Computed values

Within r²SCAN, C₂Fe₄GaZn in P6̄m2, no. 187 is found to have an absorption of a small sphere in water (400 to 700 nm) of 13 μm²/μm³ and an absorption of a small sphere in water (700 to 1350 nm) of 3.2 μm²/μm³.
Cu₂GaSr in Pmmn, no. 59 was studied in r²SCAN, where its volume equals 20.6 Å³/atom. In the lab, Cu2GaSr (R-3m) shows a volume of 20.96 Å³/atom (diffraction).
rocksalt MgO (under biaxial strain of +1.2% in the (110) plane) was studied in GLLB-SC, where its theoretical band gap equals 8.09 eV. Experiment gives unstrained MgO (magnesia, Fm-3m) a band gap of 7.8 eV.
CoAsO2Cl in P21/m was studied in HSE, where its theoretical least direct gap equals 3.80 eV.
Within r2SCAN shifted to the HSE06 gap, CsLiPdF6 in P312 is found to have a refractive index at long wavelengths of 1.57, an electronic permittivity of 2.47, a refractive index at 589 nm of 1.60, a birefringence at long wavelengths of 0.012, a birefringence at 589 nm of 0.013 and a Abbe number of 33.
I₆PbTl₄ in Pbam, no. 55 was studied in r2SCAN+rVV10 and r2SCAN, where its strongest infrared line equals 52 cm-1, its strongest infrared line's intensity equals 187 km/mol, its total infrared intensity equals 1047 km/mol and its highest polar longitudinal frequency equals 113 cm-1.
Within r²SCAN, a self-trapped hole in Zn3InGaO6 in R3m (remark: no self-trapped carrier was found) is found to have a trapping energy of 0.00 eV.
Cs2PbSn in Ibca was studied in r2SCAN+rVV10, where its density equals 5.35 g/cm³ and its cohesive energy equals 2.46 eV/atom.
Within r²SCAN, MnN₂Si in Pmc2₁, no. 26 is found to have a theoretical band gap of 2.24 eV. As measured, MnN2Si (Pna21) has a band gap of 3.5 eV (powder, diffuse reflectance).
Zn replacing Mo (ZnMo) in Al₅Mo in R3̄c, no. 167 (12.5% Zn-doped) was studied in r²SCAN, where its density of states within about 0.4 eV of the Fermi level equals 0.302 states/eV per atom.
CrErO₆Te in P3̄1c, no. 163 was studied in r2SCAN+U, where its net moment without 4f moments equals 0.00 μB per formula unit.
Within r2SCAN with HSE06 band edges, Sr on Mg's site in SrMgGe in Pnma (in the growth that favours it most) is found to have a formation energy with Fermi level at valence band top (charge 0) of 0.59 eV.
amorphous Hf₀.₄₆Al₀.₂₅Zr₀.₁₇Si₀.₁₂O₁.₈₇₅ was studied in r2SCAN+rVV10 (remark: a learned potential made the glass), where its density equals 6.714 g/cm³, its Young's modulus equals 141.261 GPa, its mean coordination of the cations equals 5.684, its mean bond length equals 2.010 Å and its formation energy equals -3.493 eV/atom.
Within r²SCAN, RbRhSe2 in R-3m is found to have a hole mass (in the ab plane) of 0.96 m_e and a hole mass (along c) of 2.3 m_e.
Al₁₆Rh₇Zr₆ in Fm3̄m, no. 225 was studied in PBEsol+DMFT at 600 K with a fixed double counting, where its magnetic ions' share of the states at the poorer edge of the gap by DMFT, taken as 0 if there is no gap or a wide band sets it equals 0.00 %.
Within r2SCAN+U, La₂Np₂O₉ in P1̄, no. 2 is found to have an electrons per atom (filled shells, La 5d) of 1.0, a band centre from the valence band top (filled shells, La 5d) of -2.55 eV, an electrons per atom (filled shells, La 4f) of 0.2, a band centre from the valence band top (filled shells, La 4f) of -1.56 eV, an electrons per atom (filled shells, Np 6d) of 1.6 and a band centre from the valence band top (filled shells, Np 6d) of -3.23 eV.
Within r²SCAN, AgAu₁₀Ba in Pmmm, no. 47 is found to have a states at the Fermi level of 0.24 per eV per atom.
FeO₃Pr perovskite was studied in r2SCAN+U, where its elastic constant (C44) equals 95.7 GPa, its elastic constant (C55) equals 80.2 GPa and its elastic constant (C66) equals 106 GPa.
Within r²SCAN, the (110) surface of B2 TiAl in Pm-3m is found to have a work function of 4.54 eV.
Within r2SCAN+rVV10 shifted to the HSE06 gap, Cu2ICl3 in Pm is found to have a theoretical onset above band gap of 0.05 eV, an onset of direct absorption at 10 per μm of 1.84 eV and an efficiency of an ideal solar cell 0.5 μm thick by direct absorption of 30.6 %.
Within HSE, Br₆CdCsPd in C2, no. 5 is found to have a sizes of the largest moments within atomic spheres (Pd) of 0.52 μB and a sizes of the largest moments within atomic spheres (Br) of 0.15 μB.
SSn in Pmn2₁, no. 31 was studied in PET-OMat-S (machine-learned potential) (remark: doubtful: it includes the strain energy of another functional's geometry), where its formation energy equals -0.43 eV/atom. As measured, SSn (Pnma) has a formation enthalpy of -100 kJ/mol, or -0.52 eV per atom.
Within r²SCAN, ordered GeSe₀.₇₅S₀.₂₅ in Pmn2₁, no. 31 is found to have a hole mass (along a) of 0.22 m_e, a hole mass (along b) of 0.38 m_e and a hole mass (along c) of 2.6 m_e.
Within r2SCAN+rVV10, BrNpO in P4/nmm, no. 129 is found to have a mean electron effective mass of 5.00 m_e.
A dilute Co solute in W15CoRu48 in Fmm2 was studied in r²SCAN (remark: with the Co on Ru), where its heat of solution of the dopant equals 0.30 eV, its heat of solution of the dopant at saturation equals 0.30 eV, its change of volume by one atom of the dopant equals -2.8 Å³ and its binding energy of the dopant with a vacancy equals 0.04 eV.
Within GGA-PBEsol, LaO₄Ta in Pbca, no. 61 (under biaxial strain of -2.4% in the (001) plane) is found to have a mean electron effective mass of 0.55 m_e.
BiGeTe₃ in P2₁/m, no. 11 was studied in r2SCAN+rVV10, where its quadrupole coupling size (Ge) equals 6.62 MHz.
BaCu₂O₄Sr in Amm2, no. 38 was studied in r²SCAN (remark: without LO-TO splitting), where its highest zone-center phonon frequency equals 591 cm-1.
Within r²SCAN, YNi3Pt2 in P6/mmm is found to have a net magnetic moment of 0.32 μB/atom.
Within r²SCAN, CoGaHf in P6̄2m, no. 189 is found to have a sizes of spin moments (with spin-orbit coupling, Co) of 0.88 μB and a net spin moment (with spin-orbit coupling) of 0.25 μB per formula unit.
Within HSEsol, C substituting for N (site 1 of 2) in In3N2As in P3m1 (1 in 8) is found to have a density of states within about 0.4 eV of the Fermi level of 0.087 states/eV per atom.
Within r2SCAN+rVV10, IrPd₈Se₁₅ in P1, no. 1 is found to have a bulk modulus of 92 GPa.